r2SCAN+rVV10 predicts that Cs2Ce2ZrSe6 [C2/m] has a ΔE_hull of 27 meV/atom, a cohesive energy of 4.84 eV/atom and a calculated density of 4.76 g/cm3.

r2SCAN+U predicts that Fe2P2O7 (iron(II) diphosphate) [No. 2] has a formation enthalpy of -2.23 eV/atom.

In experiments on BaY2O4 (Pnma), the thermal conductivity is 3.9 W/(m K) (polycrystal, 88% dense, 298 K, laser flash with Neumann-Kopp heat capacity). r²SCAN gives BaY2O4 (barium yttrium oxide) [No. 63] (temp. 300 K) a κL of 7.1 W/mK, an isotopically pure lattice thermal conductivity of 7.1 W/mK, a lattice thermal conductivity of a polycrystal with 100 nm grains of 4.7 W/mK, a lattice contribution to the thermal diffusivity of 3.2 mm²/s, an isochoric heat capacity per unit volume of 2.23 MJ/(m³ K) and a specific-heat-weighted anharmonic phonon linewidth in percent of frequency of 2.2.

GGA-PBEsol predicts that Ga3BP4 [No. 160] (-1% uniaxial strain parallel to [0001]) has an E_strain of 1.134 meV/atom and an applied uniaxial stress (σ > 0 for tension) of -2.027 GPa.

r²SCAN gives the (100) surface plane of Y6Te2S [No. 14] a surface formation energy of 0.89 J/m².

r²SCAN predicts that La2Rh3Al5 [No. 72] has a Re εr at 633 nm wavelength of -1.3 and an Im(ε) at 633 nm of 16.

r2SCAN+U predicts that ε-iron sesquioxide (temp. 600 K) has a third-order force as a percentage of the second-order force for classical thermal displacements of 23, a 100 × τ_4ph⁻¹/τ_total⁻¹ for heat-carrying modes of 27 and a wave-like tunneling share of κL in percent of 45.

r²SCAN predicts that UNF [P4/nmm] has an electron occupation of the 6d subshell per uranium atom of 1.5, a centroid of the occupied U 6d PDOS (E_VBM = 0) of -4.53 eV, an electron occupation of the 5f subshell per uranium atom of 2.8, a centroid of the occupied U 5f PDOS (E_VBM = 0) of -0.96 eV, an electron occupation of the 2p subshell per nitrogen atom of 3.7 and a centroid of the occupied N 2p PDOS (E_VBM = 0) of -3.51 eV.

SevenNet-0 (machine-learned potential) gives Y4Ga2Al [R-3m] a formation enthalpy of -0.47 eV/atom.

GGA-PBEsol gives Zr2MnRh [No. 71] a N(E) within ~0.4 eV of EF of 0.644 states/eV per atom and an energy difference ΔE with respect to the P4/mmm arrangement having 33% dissimilar-atom pairs of 39.19 meV/atom.

r²SCAN predicts that LiLu2Ir [No. 225] has a theoretical VBM–CBM gap of 0.00 eV.

r²SCAN predicts that LaRhPdSnSb [No. 129] has a Fermi-level DOS projected onto Sb 5s orbitals (per eV per Sb atom) of 0.024 and a Fermi-level DOS projected onto Sb 5p orbitals (per eV per Sb atom) of 0.35.

r²SCAN predicts that BiMgMnO6 [No. 2] has a saturation magnetisation μ_0M_s of 0.12 T.

r2SCAN+rVV10 gives SnIrTe4 [C2/m] an electric field gradient Vzz at Sn of -6.92 ×10²¹ V/m² and a ηQ(Sn) of 0.88.

r2SCAN+rVV10 with HSE06 band edges predicts that a film of LaAlO3(10-14) (R-3c) on CuGaSe2(110) (I-42d) has an Ev(LaAlO3) - Ev(CuGaSe2) of -3.27 eV and an Ec(LaAlO3) - Ec(CuGaSe2) of 0.605 eV.

DFT-LDA gives Al2HfN2 [No. 166] (remark: doubtful: it includes the strain energy of another functional's geometry) a formation enthalpy of -1.29 eV/atom.